Computed values

[r²SCAN] RbHClF (space group Pmn21): electronic dielectric constant = 2.09, min ω_opt(Γ) = 33 cm⁻¹, maximum phonon frequency ω_max at Γ (with NAC) = 2824 cm⁻¹, average frequency of the IR-active modes = 83 cm⁻¹
[r²SCAN] ReScRb2O6 (space group Fm-3m, #225): electronic dielectric constant = 5.15, minimum optical vibrational frequency = 134 cm⁻¹, maximum phonon frequency ω_max at Γ (with NAC) = 851 cm⁻¹, greatest of the three principal refractive indices = 2.27, largest principal component of the Born dynamical charge on scandium = 6.13 e
[r²SCAN] NbAgO3 (space group R3c, #161): electronic dielectric constant = 6.06, min ω_opt(Γ) = 69 cm⁻¹, maximum phonon frequency ω_max at Γ (with NAC) = 890 cm⁻¹, average frequency of the IR-active modes = 125 cm⁻¹
[r²SCAN] SrClF (space group Pnma, #62): electronic dielectric constant = 2.78, minimum optical vibrational frequency = 74 cm⁻¹, highest phonon frequency = 340 cm⁻¹ [measured: SrClF (P4/nmm): electronic permittivity 2.645 (along c)]
[r²SCAN] LaFrO2 (space group P63/mmc, #194): electronic dielectric constant = 4.04, minimum optical vibrational frequency = 31 cm⁻¹, highest phonon frequency = 432 cm⁻¹
[r²SCAN] galena (PbS) (space group Fm-3m, #225): electronic dielectric constant = 13.96, min ω_opt(Γ) = 41 cm⁻¹, maximum phonon frequency ω_max at Γ (with NAC) = 221 cm⁻¹, average frequency of the IR-active modes = 41 cm⁻¹ [measured: electronic permittivity 17.2 (cubic)]
[r²SCAN] ThCuTlSe3 (space group Cmcm, #63): electronic dielectric constant = 7.75
[r²SCAN] NbAgK2S4 (space group Fddd, #70): electronic dielectric constant = 4.24
[r²SCAN] Ag2Te3 (space group P21212, #18): electronic dielectric constant = 17.01
[HSE] Mg8H15F (space group Cm): electronic dielectric constant = 2.43, min ω_opt(Γ) = 34 cm⁻¹, maximum phonon frequency ω_max at Γ (with NAC) = 1466 cm⁻¹
[r²SCAN] CsSeCN (space group P4/nmm): electronic dielectric constant = 2.88
[r²SCAN] ScKOF2 (space group P4/mmm, #123): electronic dielectric constant = 2.87, minimum optical vibrational frequency = 120 cm⁻¹, maximum phonon frequency ω_max at Γ (with NAC) = 793 cm⁻¹, greatest of the three principal refractive indices = 1.89, largest principal component of the Born dynamical charge on scandium = 5.90 e
[r²SCAN] ZrBiSbS5 (space group Cm, #8): electronic dielectric constant = 10.37
[HSE] BeHg2BiF7 (space group Pc, #7): electronic dielectric constant = 2.75, min ω_opt(Γ) = 24 cm⁻¹, maximum phonon frequency ω_max at Γ (with NAC) = 932 cm⁻¹
[r²SCAN] AlTl2KF6 (space group Fm-3m, #225): electronic dielectric constant = 2.72, min ω_opt(Γ) = -47 cm⁻¹, maximum phonon frequency ω_max at Γ (with NAC) = 629 cm⁻¹
[r²SCAN] Rb2GeBr2Cl2 (space group Fmm2): electronic dielectric constant = 3.67